First-principles data

| formula | space group | theory | heat capacity at constant volume (50 K) [J/(mol K)] | heat capacity at constant volume (100 K) [J/(mol K)] | heat capacity at constant volume (200 K) [J/(mol K)] | heat capacity at constant volume (298 K) [J/(mol K)] | heat capacity at constant volume (600 K) [J/(mol K)] | heat capacity at constant volume (1000 K) [J/(mol K)] | lab value |
|---|---|---|---|---|---|---|---|---|---|
| Ca(O2)2 | P2/m | r²SCAN+rVV10 | 31.5 | 61.5 | 90.5 | 101.5 | 114.5 | 120.0 | - |
| VSb2Se4 | #12 | r²SCAN+rVV10 | 69.3 | 126.7 | 159.6 | 167.3 | 172.9 | 174.3 | - |
| InTe | P-6m2 | r²SCAN+rVV10 | 25.8 | 40.0 | 47.0 | 48.6 | 49.6 | 49.8 | InTe (I4/mcm): heat capacity = 50.68 J/(mol K) (298.15 K, adiabatic calorimetry) |
| horváthite-(Y) (NaY(CO3)F2) | - | r2SCAN | 28.0 | 74.4 | 123.2 | 145.6 | 175.2 | 188.8 | - |
| BaAgTeF | #129 | r²SCAN+rVV10 | 48.4 | 76.4 | 92.4 | 96.4 | 98.8 | 99.6 | - |
| hexagonal diamond silicon (Si) | - | r2SCAN | 2.2 | 7.3 | 15.6 | 19.7 | 23.4 | 24.4 | Si (α): heat capacity = 19.7 J/(mol K) |
| Ba2Nb5O9 | P4/mmm | r2SCAN | 48 | 138 | 262 | 322 | 376 | 390 | - |
| EuCl3 | P21/m | r²SCAN+rVV10 | 31.6 | 67.6 | 89.6 | 94.8 | 98.4 | 99.2 | EuCl3 (P63/m): heat capacity = 96.7 J/(mol K) |
| Pt5AgSi | #123 | r2SCAN | 73.5 | 125.3 | 156.8 | 165.9 | 172.2 | 173.6 | - |
| VSb(PO4)2 | #11 | r²SCAN+U | 30 | 80 | 154 | 198 | 260 | 283 | - |
| GaS2 | #2 | r²SCAN+rVV10 | 18.6 | 37.2 | 58.2 | 66.0 | 72.3 | 73.8 | - |
| elpasolite Cs2NaHoCl6 | - | r²SCAN+rVV10 | 125 | 188 | 228 | 239 | 247 | 248 | - |